At the r²SCAN+rVV10 level, LaGdO2Br2 [P4mm] shows a largest atom-resolved magnetic moment of 6.86 μB, a saturation magnetization of 0.00 T and a FM stabilisation energy against the most favourable competing order of -1 meV per magnetic atom.
According to optB88-vdW, CaTaO3 [Pm-3m] has a volume per atom of 12.9 Å³ per atom.
At the PBEsol level, rock-salt SrS [Fm-3m] (at 6 GPa) shows a calculated bandgap energy of 2.06 eV. When SrS (Fm-3m) at ambient pressure is measured, the band gap is 4.32 eV (an indirect gap, at an unstated temperature).
According to HSE06, CsNaZrI6 [P312] has a calculated Eg (direct) of 3.03 eV.
According to r2SCAN, CaTcSiO5 [C2/c] has an E_f of -2.67 eV atom⁻¹.
According to r2SCAN, CaIn6Sn [Immm] has an E_f of -0.17 eV atom⁻¹.
At the PBE level, Hf(TeO3)2 [P2_1/c] shows an E_f of -1.82 eV atom⁻¹.
According to r2SCAN, L21 Fe2TaGa (no spin) has a density ρ of 11.95 g/cm^3 and a cohesive energy (E_coh) of 5.18 eV atom⁻¹.